Formula; Symmetry; System; expt.; Theory; Average volume per atom [Å3/atom]
RbAgAc2F8; Pmmm, no. 47; -; -; r²SCAN; 18.2
ErRu3O9; R-3m, no. 166; -; -; r²SCAN; 12.6
BaCuScTe3; Cmcm, no. 63; -; -; r²SCAN; 29.6
Hf2Co2Ni5; C2/m, no. 12; -; -; r²SCAN; 12.6
UV3O10; P-1, no. 2; -; -; r2SCAN+U; 12.2
Ba4SnBi; I41/amd, no. 141; -; -; r²SCAN; 49.4
YSnOS2; P4/nmm, no. 129; -; -; r2SCAN+rVV10; 20.0
bismuth indate; P2/m, no. 10; -; BiInO3 (Pna21): volume = 13.99 Å³/atom (diffraction); PBEsol; 18.7
InGa3As2SbP; Pm, no. 6; -; -; LDA; 24.2
Ba3CeNi2O8; P-3m1; -; -; r2SCAN+U; 16.5
Li3TbHo2Se6; C2/m; -; -; r²SCAN; 23.0
Pd6Pt2Cu; C2/m; -; -; r²SCAN; 14.8
SiSO4; P1, no. 1; -; -; r2SCAN+rVV10; 13.5
Zr2TiNi; P4/mmm, no. 123; -; -; r2SCAN+rVV10; 18.0
Mg6RuZn12; R-3, no. 148; -; -; r²SCAN; 16.5
CuNiAgIn2; Cm, no. 8; -; -; PBEsol; 17.1
BaAg2ZrF8; P2/m, no. 10; -; -; r²SCAN; 16.2
calcium indate; Fd-3m, no. 227; biaxial ε_∥ = -2.4%, (001) plane; -; r²SCAN; 14.0
TaAs; P-6m2; -; -; r²SCAN; 17.4
KMnVF6; P312; -; -; PBEsol; 15.9
Mn3FeNi2; P4/mmm; +3% biaxial strain in the (110) plane; -; r²SCAN; 12.9
D022 niobium trialuminide; I4/mmm, no. 139; -; -; PBEsol; 15.7
Ag2CdSiS4; Pmn21; -; -; PET-OMAD-S (machine-learned potential); 21.5
NbV2Sn; P4/mmm, no. 123; -; -; r²SCAN; 17.0
Zn2Ge3; C2/m, no. 12; -; -; HSE12s; 18.0
USSe; Pnma, no. 62; +0.5% uniaxial deformation along [100]; -; PBEsol; 20.4
Ti15CrC13; R3m, no. 160; -; -; PBEsol; 10.8
MoSeCl3; C2/c, no. 15; -; volume = 24.53 Å³/atom (293 K, diffraction); r2SCAN+U+rVV10; 24.7
EuTiO3Cl; C2/m, no. 12; -; -; r²SCAN; 15.4
Sr2SBr2; R-3m, no. 166; -; -; BEEF-vdW; 35.1
SrSnTe2; P4/mmm; -; -; r2SCAN+rVV10; 34.6
Hf2TiO6; P42/mnm, no. 136; -; -; r2SCAN0; 11.7